Calculated properties

PdSnS2 in R-3m; DFT-LDA; density of states within about 0.2 eV of the Fermi level: 0.570 states/eV per atom; mean Fermi velocity: 6.407 10⁵ m/s
ordered LaSb0.25As0.75 in Pmmm, #47; r2SCAN+rVV10; states at the Fermi level: 0.037 per eV per atom
TlYbSe2 in R-3m, #166; r2SCAN+rVV10; states at the Fermi level per eV per atom of its element (Tl 6s): 0.11; states at the Fermi level per eV per atom of its element (Tl 6p): 0.023; states at the Fermi level per eV per atom of its element (Yb 5d): 0.044; states at the Fermi level per eV per atom of its element (Yb 4f): 1.83; states at the Fermi level per eV per atom of its element (Se 4p): 0.30
Ni5CuSbSe2 in I-4m2, #119; r²SCAN; volume: 14.8 Å³/atom
CrCo3 in P-6m2, #187; OFR2; formation energy: 0.11 eV/atom
orthorhombic VB(001) on top of orthorhombic CaB2O4(001); r2SCAN+rVV10 with HSE06 band edges (remark: this method failed a lab check: a barrier's change between two metals on one substrate); electron barrier: 3.19 eV; hole barrier: 4.03 eV
delta1-lithium zinc phosphate; r2SCAN shifted to the HSE06 gap; refractive index at long wavelengths: 1.59; electronic permittivity: 2.53; refractive index at 589 nm: 1.60; birefringence at long wavelengths: 0.006; birefringence at 589 nm: 0.006; Abbe number: 75
Nb4GeC2Sb in P-6m2, #187, neutral Nb vacancy (V_Nb) (site 1 of 2), 32-atom cell; GGA-PBEsol; density of states within about 0.4 eV of the Fermi level: 0.451 states/eV per atom
Zn3(AsO4)2 in P21/c; r²SCAN; highest phonon frequency: 914 cm-1; highest longitudinal phonon frequency at gamma: 914 cm-1; mean phonon frequency: 376 cm-1; Debye temperature of the mean phonon frequency: 720 K; widest phonon gap: 191 cm-1; zero point energy: 69.8 meV/atom
trigonal BaMg2Sb2(10-11)/palmierite-type Ba3V2O8(01-12) heterojunction; r2SCAN+rVV10 with HSE06 band edges; valence offset (film less substrate): 3.80 eV; conduction offset (film less substrate): -0.374 eV
Nb3S5Se in P3m1; r2SCAN+rVV10; density of states within about 0.2 eV of the Fermi level: 0.915 states/eV per atom
rutile GeO2 in P42/mnm; optB86b-vdW; elastic constant C33: 519 GPa; elastic constant C44: 139 GPa; elastic constant C66: 240 GPa; vs expt.: C33 599.4 GPa (single crystal, ultrasonics), C44 161.5 GPa (single crystal, ultrasonics), C66 258.4 GPa (single crystal, ultrasonics)
RbCr3O8 in C2/m, #12; r2SCAN with spin–orbit coupling; magnetic anisotropy constant: 0.040 MJ/m³; magnetic anisotropy energy: 0.047 meV per magnetic atom
Ge2N3H in Cmc21, #36; r²SCAN; formation energy: -0.21 eV/atom
C14H6S4 in C2/c, #15; r2SCAN+rVV10; electron mass (at 4° from [101]): 1.8 m_e; electron mass (at 8° from [10−1]): 6.3 m_e; electron mass (along b): 15 m_e
WC-type molybdenum phosphide; HSE; lowest optical phonon at the zone centre (negative if imaginary): 420.0 cm⁻¹
MnPd2Sn in Fm-3m, (110) surface, 4.5 Å film; PBEsol+DMFT; largest lasting moment of a d shell in the paramagnet: 4.132 μB; largest instantaneous moment of a d shell: 4.190 μB
CuInHfSe3 in Cmcm, #63; r2SCAN+rVV10; density: 7.26 g/cm³; energy above competing phases: 63 meV/atom; cohesive energy: 4.52 eV/atom
Ba2AuIn4Ge3 in P-4m2, #115; r²SCAN; interband ε2 (0.5 eV): 64; interband ε2 (0.75 eV): 45; interband ε2 (1 eV): 32; interband ε2 (1.25 eV): 27; interband ε2 (1.5 eV): 26; interband ε2 (2 eV): 20
PdAgAu2 in Fm-3m; r²SCAN; volume: 16.9 Å³/atom
Na2Ti3Cl8 in C2/m, #12; r2SCAN+U; electron density of states mass: 2.6 m_e; effective density of conduction states at 300 K: 1e+20 per cm³; distance to the next conduction band of its spin: 0.07 eV; distance to the conduction bottom of the other spin: 0.07 eV; hole mass: 13 m_e; hole density of states mass: 7.7 m_e
FeGa2Se4 in P-42m, #111; r²SCAN; field gradient Vzz (Fe): 13.7 ×10²¹ V/m²; field gradient's asymmetry (Fe): 0.04; field gradient Vzz (Ga): 0.143 ×10²¹ V/m²; field gradient's asymmetry (Ga): 0.77; quadrupole coupling size (Ga): 0.591 MHz; highest NQR line (Ga): 0.324 MHz
CoTa8Se8 in Pnma, #62; r²SCAN; sizes of spin moments (with spin-orbit coupling, Co): 0.70 μB
YZnAsO in R-3m, #166; MACE-MPA-0 (machine-learned potential); lowest optical phonon at the zone centre (negative if imaginary): 72.79 cm⁻¹